According to PBEsol, Mg3Sb2 in P-3m1 (at 1 GPa) has a wavenumber of the lowest-lying optical phonon at the Brillouin zone centre (negative if imaginary) of 75.95 cm⁻¹, a mean coefficient of linear thermal expansion at T = 300 K of 15.56 ppm/K, a mode-averaged Grüneisen parameter at T = 300 K of 1.489, a Cp at 300 K of 120.45 J/(mol K) and an entropy at 298.15 K of 181.80 J/(mol K). As measured, Mg3Sb2 (P-3m1) at ambient pressure has a linear thermal expansion coefficient of 22.3 10⁻⁶/K (polycrystal, 300 to 773 K, dilatometry) and a heat capacity of 120 J/(mol K) (290 to 373 K). As measured, Mg3Sb2 (hexagonal, P-3m1) at ambient pressure has a standard entropy of 136.6 J/(mol K) (298 K).

At the PET-OMAD-S (machine-learned potential) level, D022 titanium trialuminide (TiAl3) shows a mean coefficient of linear thermal expansion at T = 300 K of 12.86 ppm/K, a mode-averaged Grüneisen parameter at T = 300 K of 1.649, a Cp at 300 K of 89.80 J/(mol K) and an entropy at 298.15 K of 91.16 J/(mol K). Measurements on it find a linear thermal expansion coefficient of 13.5 10⁻⁶/K, a heat capacity of 90.48 J/(mol K) (powder, 298.15 K, adiabatic calorimetry) and a standard entropy of 94.6 J/(mol K) (γ, 298 K).

At the PBEsol level, galena (lead monosulfide) (PbS) in Fm-3m (rock-salt (B1) input geometry) shows a mean coefficient of linear thermal expansion at T = 300 K of 18.46 ppm/K, a mode-averaged Grüneisen parameter at T = 300 K of 2.135, a Cp at 300 K of 50.00 J/(mol K) and an entropy at 298.15 K of 88.54 J/(mol K). Experiment gives it a linear thermal expansion coefficient of 20 10⁻⁶/K (rock-salt, 300 K), a Grüneisen parameter of 2 (NaCl type), a heat capacity of 49.5 J/(mol K) (298 K) and a standard entropy of 91.2 J/(mol K) (298.15 K, evaluated compilation).

According to PET-OMAD-S (machine-learned potential), HgZnS2 in P3m1 has an entropy at 298.15 K of 148.16 J/(mol K).

According to PET-OMAD-S (machine-learned potential), 6H-SiC in P63mc has a wavenumber of the lowest-lying optical phonon at the Brillouin zone centre (negative if imaginary) of 137.1 cm⁻¹, a mean coefficient of linear thermal expansion at T = 300 K of 2.349 ppm/K, a linear thermal expansion coefficient perpendicular to the c axis at 300 K of 2.211 ppm/K, a c-axis coefficient of thermal expansion (CTE) at 300 K of 2.623 ppm/K, a mode-averaged Grüneisen parameter at T = 300 K of 0.683 and a Cp at 300 K of 27.42 J/(mol K). As measured, it has a linear thermal expansion coefficient of 4.2 10⁻⁶/K (α (6H)), a linear thermal expansion coefficient of 4.2 10⁻⁶/K (6H, in the basal plane, 273 to 696 K), a linear thermal expansion coefficient of 4.7 10⁻⁶/K (6H, along c) and a heat capacity of 27 J/(mol K) (6H, 300 K). As measured, SiC (phase not stated) has a Grüneisen parameter of 0.76 (300 K).

At the PBEsol level, AlB2-type TiB2 in P6/mmm shows a mean coefficient of linear thermal expansion at T = 300 K of 4.689 ppm/K, a mode-averaged Grüneisen parameter at T = 300 K of 1.291, a Cp at 300 K of 43.68 J/(mol K) and an entropy at 298.15 K of 27.165 J/(mol K). Experimentally, TiB2 (P6/mmm) has a linear thermal expansion coefficient of 8.1 10⁻⁶/K (commercial ceramic), a heat capacity of 10.58 cal/(mol K) (298 K) and a standard entropy of 28.5 J/(mol K) (hexagonal, 298 K).

At the PBEsol level, CsCl-type PdMg in Pm-3m shows a mean coefficient of linear thermal expansion at T = 300 K of 14.86 ppm/K, a mode-averaged Grüneisen parameter at T = 300 K of 1.892, a Cp at 300 K of 47.94 J/(mol K) and an entropy at 298.15 K of 64.46 J/(mol K).

At the PBEsol level, SrAg in P4/mmm shows a mean coefficient of linear thermal expansion at T = 300 K of 23.73 ppm/K, a mode-averaged Grüneisen parameter at T = 300 K of 1.594, a Cp at 300 K of 52.02 J/(mol K) and an entropy at 298.15 K of 103.52 J/(mol K).

According to PET-MAD, harmonic, at constant volume, on a structure that the potential relaxed and DFT didn't, Pt2CdZn in P4/mmm has a lattice specific heat Cv at 298 K (harmonic phonons, ML potential) of 96.4 J/(mol K).

According to PBEsol, YPd2Si2 in I4/mmm has a wavenumber of the lowest-lying optical phonon at the Brillouin zone centre (negative if imaginary) of 109.8 cm⁻¹, a mean coefficient of linear thermal expansion at T = 300 K of 10.55 ppm/K, a mode-averaged Grüneisen parameter at T = 300 K of 1.960, a Cp at 300 K of 117.40 J/(mol K) and an entropy at 298.15 K of 152.95 J/(mol K).

At the PBEsol level, delafossite CuScO2 in R-3m shows a wavenumber of the lowest-lying optical phonon at the Brillouin zone centre (negative if imaginary) of 133.8 cm⁻¹, a mean coefficient of linear thermal expansion at T = 300 K of 3.002 ppm/K, a linear thermal expansion coefficient perpendicular to the c axis at 300 K of 5.581 ppm/K, a mode-averaged Grüneisen parameter at T = 300 K of 0.494, a Cp at 300 K of 78.60 J/(mol K) and an entropy at 298.15 K of 88.00 J/(mol K).

According to PBEsol, harmonic, NaFe4S4 in Cmmm (element: Fe) has a PBEsol first phonon gap edge ratio (upper/lower, 1 if gapless) of 1.23, a PBEsol zero-point energy of 50.7 meV per atom, a S_vib (298 K, PBEsol) of 218.7 J/(mol K), a Fe-projected mean phonon frequency from PBEsol of 265 cm⁻¹ and a mean force constant of Fe (PBEsol) of 280 N/m.